Calculated properties

When Ag2In2Bi in P4/mbm is calculated with r²SCAN, the Ag 4d PDOS at E_F (states/eV/Ag atom) is 0.045, the In 5s PDOS at E_F (states/eV/In atom) is 0.15, the In 5p PDOS at E_F (states/eV/In atom) is 0.30, the Bi 6s PDOS at E_F (states/eV/Bi atom) is 0.036 and the Bi 6p PDOS at E_F (states/eV/Bi atom) is 0.56. We ran r²SCAN on TiSi2 on CdZnTe2(110) and found that its areal energy density of the interface is 1.24 J m-2. In the lab, V2O5 (Pmmn) shows a smallest direct gap of 2.3 eV (powder, diffuse reflectance). When orthorhombic V2O5 in Pmmn is calculated with DD-r2SCANH, the computed direct band gap is 4.299 eV. We ran HSE on CeAgCl5 in C2/c and found that its computed min. direct gap is 2.13 eV, its computed E_g^SOC is 1.95 eV and its computed direct gap E_g,dir with spin-orbit coupling included is 1.97 eV. We ran r²SCAN on AuGaS2 in I-42d (using the AgGaS2 cell parameters) and found that its median photon energy of the optical transitions is 4.591 eV. We ran r2SCAN+U on ZnNi2O4 in I41/a and found that its mean net atomic charge of Zn from Bader analysis is 1.35 e, its mean net atomic charge of Ni from Bader analysis is 1.47 e and its mean net atomic charge of O from Bader analysis is -1.07 e. When Ti4Rh7Si6 in Im-3m is calculated with r²SCAN, the volume per atom is 14.1 Å³/atom. We ran r²SCAN on Nb12Ga3Si in Pmmm and found that its Si 3p PDOS per atom integrated over occupied states is 2.8 and its occupied Si 3p band centre relative to E_F is -3.41 eV.